ordered Sr0.5Ca0.5Te(21-34) surface (R-3m), top layer SrCaTe2, then SrCaTe2 by r²SCAN+rVV10 => scalar surface stress ½ Tr f (positive if tensile) 0.4 N/m
Sc3MnRh4 (R-3m) by r²SCAN => lightness in the CIE L*a*b* color space 75, a* 4, color parameter b* 12, chroma in the CIE L*a*b* colour space 12
Sb2Po2Se (R-3m) by HSE06 => calculated electronic band gap 0.00 eV
CaSeBr (C2/m) by r²SCAN + spin-orbit coupling => valence-band spin splitting 0.00 meV, valence-band spin-splitting constant 0.00 eV Å, spin-orbit-induced spin splitting in the conduction band 0.00 meV, conduction-band spin-splitting constant α 0.00 eV Å
Mn2Ga5(100) surface (P4/mbm), film thickness 8.7 Å by PBEsol => total magnetic moment per atom 0.67 μB per atom
Cu11V6O26 (P-1), temperature: 600 K by r²SCAN => a-axis lattice thermal conductivity 1.3 W m⁻¹ K⁻¹, b-direction phonon thermal conductivity kph 1.1 W m⁻¹ K⁻¹, c-axis lattice thermal conductivity 1.8 W m⁻¹ K⁻¹
Cs4Au3Sn (I-43m) by HSE06 => calculated Eg (direct) 1.31 eV, calculated E_gap with SO coupling 1.24 eV
ScWN3 (Pm) by PBEsol => density 6.694 g cm⁻³, average nearest-neighbor distance 1.926 Å, unit-cell edge length a 3.962 Å, lattice constant b 3.424 Å, c lattice constant 5.323 Å, β angle of the conventional unit cell 111.5 degrees
B11 TiCu by r²SCAN => occupation n_3d per Ti atom 3.0, Ti 3d-band center vs. EF (occupied states) -1.47 eV, occupation n_3d per Cu atom 9.7, Cu 3d-band center vs. EF (occupied states) -3.49 eV
Ni2ScSnO6 (R3) by r²SCAN+U => occupation n_3d per Ni atom 8.1, Ni 3d-band center vs. EF (occupied states) -3.30 eV, occupation n_3d per Sc atom 1.1, Sc 3d-band center vs. EF (occupied states) -3.57 eV, occupation n_5s per Sn atom 0.6, Sn 5s-band center vs. EF (occupied states) -6.96 eV
La4CoFeTi2Ge2N6 (P-4m2), double counting: fixed, bands: pbesol, kelvin: 600 by PBEsol+DMFT at 600 K with a fixed double counting, paramagnetic => DMFT spectral gap in the paramagnetic state 0.0 eV, DMFT mass renormalization 1.82, linear specific-heat coefficient γ (DMFT, per f.u.) 20.2 mJ/(mol K²), largest PM-state long-lived site magnetic moment along one axis calculated with DMFT 1.02 μB, largest DMFT instantaneous on-site magnetic moment (z component) 2.00 μB
VCoSi/3C-SiC(110) by r²SCAN => interface energy 3.08 J m-2
rock salt SrTe (Fm-3m) by r²SCAN+rVV10 => bulk modulus 37 GPa; vs experiment: bulk modulus 40 GPa (powder, high-pressure X-ray diffraction)
LiMnF4(010) surface (P21/c), film thickness 11.6 Å by r²SCAN => surface electron affinity 5.84 eV
ordered Mg0.25Hg0.5Cd0.25Se (I-42m), free holes by HSE06 + spin-orbit coupling => thermopower S with 1e+18 carriers/cm³ at 300 K 504 μV/K, thermopower S with 1e+19 carriers/cm³ at 300 K 311 μV/K, thermopower S with 1e+20 carriers/cm³ at 300 K 143 μV/K, thermopower S with 1e+21 carriers/cm³ at 300 K 47 μV/K
Al2GeO4F2 (Pnma), Cr dopant on an Al site (Cr_Al) by HSE06 => transition level ε(1+/0) measured from the VBM 1.16 eV, donor ionization energy (1+/0) 5.30 eV, acceptor ionization energy (0/1-) 6.07 eV, transition level ε(0/1-) measured down from the CBM 0.39 eV
Rb2MgPu2S6 (C2/m) by r²SCAN+rVV10 => calculated electronic band gap 0.61 eV
ordered Hf0.5ZrTi0.5N (Pm) by HSEsol => DOS near EF (about ±0.2 eV) 0.343 states/eV per atom
Na3Tl3CoO8 (R-3m) by r²SCAN => occupation n_6s per Tl atom 0.8, normalized first moment of the occupied Tl 6s projected density of states about the VBM -5.49 eV, occupation n_6p per Tl atom 0.7, normalized first moment of the occupied Tl 6p projected density of states about the VBM -3.26 eV, occupation n_3d per Co atom 6.9, normalized first moment of the occupied Co 3d projected density of states about the VBM -2.65 eV
TaSn4S7Se3 (P3m1) by r²SCAN+D3(BJ) => DOS near EF (about ±0.4 eV) 0.171 states/eV per atom
V3B4 (Immm), shear strain of +3% between the [001] and [010] directions by PBEsol => DOS near EF (about ±0.2 eV) 0.406 states/eV per atom, strain energy 5.656 meV/atom, shear stress σs 7.219 GPa
MgPt2In (P4/mmm) by r²SCAN => spectral reflectance R(λ) at 450 nm 55 %, spectral reflectance R(λ) at 550 nm 52 %, spectral reflectance R(λ) at 633 nm 56 %, spectral reflectance R(λ) at 650 nm 57 %
PtZnF4 (I-4), on the lattice of PdZnF4 by HSE06 => calculated electronic band gap 3.89 eV
Gd6FeBi2 (P-62m), (10-10) surface by r²SCAN => γ_surf 0.86 J m-2